Measurements on Ho (hcp, P63/mmc, 2 atoms per cell, 293 K) yield a unit cell volume of 62.21 Å³. Measurements on GdPd2Ge2 (CeAl2Ga2 type, I4/mmm, Z = 2) yield a unit cell volume of 181.7 Å³. By experiment, one obtains for Nb3Rh (Pm-3n, 8 atoms per cell) a unit cell volume of 135.1 Å³. By experiment, one obtains for Mn6Ni16Ge7 (Mg6Cu16Si7 type, Fm-3m, Z = 4, x-ray diffraction) a unit cell volume of 1485 Å³. By experiment, one obtains for Ge3Bi2Te6 (R-3m, hexagonal axes, Z = 3, powder X-ray diffraction) a unit cell volume of 990.4 Å³. Measurements on NaCa2Al4(CO3)4(OH)8Cl (tunisite, P4/nmm, 80 atoms per cell, X-ray diffraction) yield a unit cell volume of 823.1 Å³. Measurements on PrNiIn (Fe2P type, P-62m, Z = 3) yield a unit cell volume of 194.5 Å³. By experiment, one obtains for GaN (P63mc, Z = 2, 300 K) a unit cell volume of 45.67 Å³. Measurements on Nd5Co21B4 (P6/mmm, Z = 1, diffraction) yield a unit cell volume of 397.4 Å³. Measurements on PrNi2 (Fd-3m, Z = 8) yield a unit cell volume of 386.6 Å³. Measurements on TiO (cubic, Fm-3m, 8 atoms per cell, 298 K, quenched from 1000 C, vacancy-containing, X-ray powder diffraction) yield a unit cell volume of 72.86 Å³. By experiment, one obtains for Cd (hexagonal, P63/mmc, 2 atoms per cell) a unit cell volume of 42.72 Å³. Measurements on LiScMo3O8 (P3m1, 13 atoms per cell, powder diffraction) yield a unit cell volume of 140.3 Å³. By experiment, one obtains for BaNi2As2 (I4/mmm, Z = 2, single crystal, 295 K, single-crystal X-ray diffraction) a unit cell volume of 199.7 Å³. By experiment, one obtains for Cr2Al (MoSi2 type, I4/mmm, Z = 2) a unit cell volume of 77.78 Å³. Measurements on Na2SO3 (G3_2, P-3, Z = 2) yield a unit cell volume of 157.1 Å³. By experiment, one obtains for Ce2CoSi3 (P6/mmm, Z = 2, diffraction) a unit cell volume of 238.7 Å³. Measurements on Pt (fcc, Fm-3m, 4 atoms per cell, foil, EXAFS) yield a unit cell volume of 59.32 Å³. Measurements on LaAlO3 (rhombohedral, R-3c, hexagonal axes, 30 atoms per cell) yield a unit cell volume of 326.7 Å³. Measurements on CoH10C6O5 (Cmce, Z = 8, 125 K, diffraction) yield a unit cell volume of 1663 Å³. By experiment, one obtains for LiMg2H7Ru (P63/mmc, 22 atoms per cell, diffraction) a unit cell volume of 204.1 Å³. Measurements on Zr5Al4 (P63/mcm, 18 atoms per cell) yield a unit cell volume of 359 Å³. By experiment, one obtains for HgCl (I4/mmm, 8 atoms per cell, diffraction) a unit cell volume of 218.8 Å³. By experiment, one obtains for Co2MnGa (Heusler, Fm-3m, 16 atoms per cell) a unit cell volume of 191.8 Å³.